First-principles data

## HS–Si–Si(NH)–CH3 dimers at +1.5% strain
DFT (PBE) results
destabilization energy from strain and crowding: 1.05 eV per dimer
ionisation energy I: 4.26 eV

## cubic La4Mn3I in Im-3m
DFT (PBE) results
volume per atom: 27.4 Å3/atom

## triclinic NiFeF5 in P-1
DFT (r2SCAN) results
maximum atomic magnetic moment μ_max: 3.91 μ_B
spontaneous magnetization: 0.44 T
energetic preference for ferromagnetism over the lowest-lying alternative ordering: -82 meV per magnetic atom

## 2H-SnS2 in P-3m1, nanosheet, 1 layer
DFT-LDA results
cleavage energy E_cl: 0.23 J/m2

## tetragonal NaLaTe2 in P-421m
DFT (r2SCAN) results
theoretical minimum direct band gap: 1.81 eV

## InSb
vdW-DF-C09 results
volume per atom: 35.3 Å3/atom
expt.: volume 33.85 Å³/atom (diffraction)

## zinc-blende BP, +1.5% uniaxial strain along [111]
GFN1-xTB (tight binding) results
strain energy per atom: 2.957 meV/atom
tension-positive uniaxial stress: 5.244 GPa

## hexagonal NaLiCo2O4 in P63/mmc
hybrid DFT (HSE06) results
theoretical minimum direct band gap: 4.24 eV